## CaPdAu6 in P4/mmm
DFT-r2SCAN results
incompressibility: 120 GPa

## SiBr3At in Pmn21
PET-MAD-S 1.6+D3(BJ) (machine-learned potential) results
incompressibility: 7 GPa

## NaNO2 in Imm2
DFT-r2SCAN results
incompressibility: 30 GPa
measured: bulk modulus = 21.9 GPa (single crystal, X-ray diffraction in a diamond anvil cell)

## CaDy3CrMn3B16 in Pm
DFT-r2SCAN results
incompressibility: 184 GPa

## NbCd3 in Pm-3m
DFT-r2SCAN results
incompressibility: 105 GPa

## SrIn2Sn in P21/m
DFT-r2SCAN results
incompressibility: 36 GPa

## Hf4AlSnN2 in P-6m2
DFT-r2SCAN results
incompressibility: 165 GPa

## TiRh2Al3 in Pm
DFT-PBEsol results
incompressibility: 152 GPa

## Zr2Cu4GaAl in P-3m1
DFT-r2SCAN results
incompressibility: 140 GPa

## ZrPd7As2 in I4/mmm
DFT-r2SCAN results
incompressibility: 160 GPa

## MoGa2As4 in P-6m2
DFT-r2SCAN results
incompressibility: 76 GPa

## La2NiIr3 in R-3m
DFT-r2SCAN results
incompressibility: 167 GPa

## K2C2O4 in Pbam
DFT-r2SCAN results
incompressibility: 36 GPa

## SbB2O3F3 in Cm
r²SCAN+rVV10 results
incompressibility: 66 GPa

## LiLaNi in Pnma
DFT-PBEsol results
incompressibility: 47 GPa

## Ag4CuIr3(SO4)8 in P-1
DFT-r2SCAN results
incompressibility: 51 GPa

## CaNiSi in P21/c
DFT-r2SCAN results
incompressibility: 59 GPa

## LaMoO4 in C2/c
DFT-PBEsol results
incompressibility: 140 GPa

## monoclinic FePO4 in P21/c
r²SCAN+U results
incompressibility: 59 GPa
measured: FePO4 (P3121): bulk modulus = 24.2 GPa (high-pressure neutron powder diffraction)

## Fe3B7O13F boracite
r²SCAN+U results
incompressibility: 149 GPa

## TaRh3Co3Al in Amm2
DFT-HSE06 results
incompressibility: 238 GPa

## V15Rh in Pm-3m
DFT-r2SCAN results
incompressibility: 183 GPa

## Pd2InPb3 in Fmm2
DFT-r2SCAN results
incompressibility: 75 GPa

## SrErF5 in C2/c
r²SCAN+rVV10 results
incompressibility: 92 GPa